Simulation summary

| formula | space group | lab value | theory | remark | ΔHf [eV atom⁻¹] |
|---|---|---|---|---|---|
| TiRu | P4/mmm, #123 | TiRu (Pm-3m): formation enthalpy = -154 kJ/mol (by calorimetry) | DFT-HSE06 | doubtful: it includes the strain energy of another functional's geometry | -1.0 |
| Rb2Sn(OH)6 | R-3, #148 | - | r2SCAN+rVV10 | - | -1.5 |
| Zr2Pd3Si | R-3m, #166 | - | PET-OMat-S (machine-learned potential) | - | -0.7 |
| BaTaP2 | R-3m | - | DFT-r2SCAN | - | -0.9 |